First-principles data

compound, symmetry, case, method, remark, result, measured
TlZrF6, R-3, -, DFT-r2SCAN, -, maximum on-site magnetic moment 0.26 μ_B; magnetisation μ0M 0.00 T; ferromagnetic stabilization energy relative to the lowest competing magnetic order -15 meV per magnetic atom, -
titanium diselenide, -, atomically thin sheet, DFT-PBEsol, -, unit-cell parameter a 3.461 Å; thickness t measured between outermost atomic centres 3.116 Å, -
Hf4TiSe10, C2/m, "Bi substituting for Hf (Bi_{Hf}) (site 2 of 2), with 12.5% bismuth", DFT-r2SCAN, doubtful, average DOS within approximately ±0.4 eV of the Fermi level 0.152 states/eV per atom, -
purple plague (AuAl2), -, -, PET-OMAD-S (machine-learned potential), -, aggregate compressional wave velocity VP 4.414 km s⁻¹; transverse acoustic velocity vT in polycrystalline form 2.171 km s⁻¹; Debye characteristic temperature from elastic data 276.7 K, "Debye temperature = 297 K (CaF2 type, calorimetric, from 1.4-4.2 K heat capacity, low-temperature calorimetry)"
Rb2AgAuBr6, C2/m, -, r2SCAN+rVV10, -, density 5.20 g/cc; ΔE vs. competing phases 18 meV atom⁻¹; cohesive energy Ec 2.75 eV atom⁻¹; total density of states (TDOS) at EF 0.21 per eV per atom, -
LaScOSe2, C2/m, -, DFT-HSE06, -, calculated Eg^dir 1.58 eV, -
C16 Zr2Fe, -, -, PET-OMAD-S (machine-learned potential), -, elastic stiffness coefficient c44 16.19 GPa; Poisson's ratio νH in the Hill approximation 0.400; aggregate compressional wave velocity VP 4.521 km s⁻¹; transverse acoustic velocity vT in polycrystalline form 1.843 km s⁻¹; Debye characteristic temperature from elastic data 237.3 K, "Debye temperature = 261 K (polycrystal, calorimetric, relaxation calorimetry)"
cation-initiated GaIn3P2As2 on AlGa3As2Sb2 under +0.8% strain, -, -, VASP (PBE), positive if it keeps its carrier in the second material, VBM offset 0.396 eV; conduction-band offset ΔEc -0.215 eV, -
YC4, Cmcm, -, PBEsol with the coupling to phonons, -, electronic heat capacity coefficient γel 2.71 mJ/(mol K²), -
FePd5CuIn, P4/mmm, -, DFT-r2SCAN, -, net magnetization 0.5 μB/atom, -
NaNGeO, R3m, -, MACE-MPA-0 (machine-learned potential), without LO-TO splitting, highest phonon wavenumber at q = 0 (without LO–TO splitting) 879 cm⁻¹, -
Ta3HfC4, P4/mmm, -, DFT-PBEsol, -, V/N 11 A^3/atom, -
AlVO4, C2221, -, r2SCAN+U, -, ΔEf -2.7 eV atom⁻¹, -
CsNp2O7, P4/nmm, -, DFT-r2SCAN, the magnetic order is undecided, net magnetization 0.1 μB/atom, -
Cs2TeSeS, Cm, -, r2SCAN+rVV10, -, density 4.62 g/cc; ΔE vs. competing phases 27 meV atom⁻¹; cohesive energy Ec 2.98 eV atom⁻¹, -
K2CuNbSe4, Fddd, -, DFT-r2SCAN, -, calculated band gap Eg 1.4 eV, -
La2PuCu2, P4/mbm, -, DFT-PBE, -, maximum on-site magnetic moment 5.45 μ_B; magnetisation μ0M 0.00 T; magnitude of the spin polarisation P at the Fermi energy 0.0 %; ferromagnetic stabilization energy relative to the lowest competing magnetic order -50 meV per magnetic atom, -
MoWC2, Pmm2, "superlattice, 1/1 stacking", DFT-PBEsol, doubtful, electron-phonon resistivity at 300 K 9 μΩ-cm, -
TlYSe2, R-3m, -, r2SCAN+rVV10, -, "DOS effective mass of electrons mde 3.46 m0; minimum directional electron effective mass 0.57 m0; largest principal value of the conduction-band effective mass tensor 3.39 m0; energy of the next band above the CBM at the same k-point, relative to the CBM 0.12 eV; hole DOS mass 0.31 m0; smallest principal effective mass of holes 0.17 m0", -
RbIn4, I4/mmm, -, DFT-r2SCAN, -, net magnetization 0.0 μB/atom, -
"Te–Ga in 8 µm of silicon, doped to 3e14 cm⁻³", -, -, "PBE plus HSE06's difference at one k-point, with HSE06 band edges", -, energy of the first level measured from the valence-band edge 1.00 eV; energy distance from the last level up to the conduction band 0.154 eV, -
MgIn2SnP4, I-42m, -, DFT-HSE06, -, calculated Eg^dir 1.81 eV, -
Cu2InGaO4, P2/m, -, PBE0, -, calculated smallest direct gap 2.821 eV, -
TaMo2CN2, P-6m2, -, DFT-PBEsol, -, V/N 10 A^3/atom, -